| formula | symmetry | system | theory | remark | result | expt. |
|---|---|---|---|---|---|---|
| CdIn | Cmcm | - | r²SCAN, from the optical spectrum | - | Drude plasma frequency 8.20 eV | - |
| CaMgAsO₄F | C2/c | substitutional Sn on the As site, substituted fraction x = 1/4 | revPBE0 | doubtful | calculated widest DOS gap near the Fermi level EF 3.334 eV | - |
| Al2TeS4 | C2/m | +3% shear strain between [010] and [100] | rev-vdW-DF2 | - | calculated bandgap 1.5 eV | - |
| NbMoS3Se | P3m1 | +1.5% uniaxial strain along [11-20], other dimensions held | r²SCAN+D3(BJ) | without LO-TO splitting | highest Γ-point phonon frequency 422 1/cm | - |
| LiTiO₂ | I4₁/amd | - | PBEsol, harmonic | - | softest optical mode frequency at q = 0 in GGA-PBEsol (negative if unstable) 222 1/cm; PBEsol wavenumber of the highest mode at q = 0 with no LO-TO correction 516 1/cm; lowest phonon frequency at cell-doubling q-points (PBEsol, negative if imaginary) 168 1/cm; PBEsol minimum phonon frequency ω_min (negative if imaginary, otherwise set to 0) 0 1/cm; ω_max (PBEsol phonons) 593 1/cm; PBEsol mean phonon frequency ⟨ω⟩ 392 1/cm | - |
| GeP | P6₃/mmc | - | the study of doping limits (r²SCAN+rVV10, against HSE06's band edges) | - | p-type Fermi-level pinning energy above the valence-band maximum -0.74 eV; n-type doping limit below the CBM -0.47 eV | - |
| SiC | Imm2 | - | HSE | - | cell volume per atom 11 A^3/atom | SiC (R3m): volume = 10.35 Å³/atom (diffraction) |
| ScPSe2S2 | P-1 | - | r²SCAN+rVV10 | - | electric field gradient Vzz at Sc -1.68 ×10²¹ V/m²; EFG asymmetry parameter η at the Sc site 0.62; absolute value of the nuclear quadrupole coupling constant of scandium 8.93 MHz; max. NQR freq. (Sc) 1.84 MHz; electric field gradient Vzz at P -1.53 ×10²¹ V/m²; EFG asymmetry parameter η at the P site 0.38 | - |
| MgYRh₂Ga₂ | P3̄m1 | - | r²SCAN | - | incompressibility 109 GPa | - |
| C₆H₄Cl₂N₂Ni | Pnma | - | r²SCAN+rVV10 | - | formation energy per atom -0.2 eV per atom | - |
| LaZn3As3 | Pnma | (100) surface | r²SCAN | - | surface ionization potential (IP) 4.6 eV | - |
| Ga₃N₂P | Cmc2₁ | - | GGA-PBEsol | - | cell volume per atom 14 A^3/atom | - |
| Ba₃YTe₄ | Cmmm | - | r²SCAN+rVV10 | - | distance between the nearest yttrium and tellurium atoms 3.17 angstrom; distance between the nearest barium and tellurium atoms 3.39 angstrom | - |
| MgAu₂F₈ | I422 | - | r²SCAN | - | cell volume per atom 13 A^3/atom | MgAu2F8 (P21/c): volume = 14.02 Å³/atom (diffraction) |
| C₁₄H₂₀N₂S₂ | P1̄ | - | r²SCAN+rVV10 | - | avg. Bader vol. (C) 9.4 Å^3; avg. Bader vol. (H) 6.4 Å^3; avg. Bader vol. (N) 10.5 Å^3; avg. Bader vol. (S) 28.4 Å^3 | - |
| Ag₂ZnSnS₄ | I4̄2m | - | r²SCAN | without LO-TO splitting | highest Γ-point phonon frequency 338 1/cm | - |
| TeS | P212121 | - | r²SCAN+rVV10 shifted to the HSE06 gap | - | refractive index for 589 nm light polarised parallel to the a-axis 4.70; refractive index nb at 589 nm 3.27; refractive index n in the crystallographic c direction at λ = 589 nm 3.84 | - |
| CaGeSe2 | Pm | - | r²SCAN+rVV10 and r²SCAN | - | Fröhlich α (electrons) 0.755; polaronic binding energy of a conduction electron 17 meV; electron-polaron mass m_pol 0.30 m_e; dimensionless Fröhlich hole–phonon coupling constant 0.729; h⁺ polaron binding energy 16 meV; polaron-renormalised hole mass 0.31 m_e | - |
| K₂MnVF₆ | Fm3̄m | - | r²SCAN+U | - | stiffness matrix element C11 146 GPa; stiffness matrix element C12 37.6 GPa; stiffness matrix element C44 24.2 GPa | - |
| TeSe₂ | P4₁2₁2 | - | r²SCAN | - | calculated bandgap 0.8 eV | - |
| Ca₆HfO₈ | Fm3̄m | - | MACE-MPA-0 (machine-learned potential) | - | formation energy per atom -3.3 eV per atom | - |
| SrPt₄P₆ | C2/m | - | HSE | - | calculated bandgap 0.6 eV | - |
| HgZnTe2 | P-4m2 | holes | r²SCAN+SOC | The undoped crystal's own electrons and holes change the coefficient by 10 μV/K or more up to 10¹⁸ per cm³ at 600 K and up to 10¹⁹ at 900 K, and the second set's often at heavier doping and lower temperature too. Those values, of which some even have their sign reversed, hang on the gap, and on giving electrons and holes the same relaxation time. r2SCAN usually makes a gap too narrow. HSE06 gives these bands a gap of 0.67 eV | highest power factor normalised by the relaxation time at 300 K with a Seebeck coefficient of magnitude no less than 100 microvolts per K 4.7 ×10¹⁰ W/(m K² s) | - |
| orthorhombic V₃B₄(001)/tetragonal zinc tin arsenide (100) junction | - | - | r²SCAN+rVV10 | - | shortest interatomic distance across the interface 2.28 angstrom; interface dipole barrier 0.244 eV | - |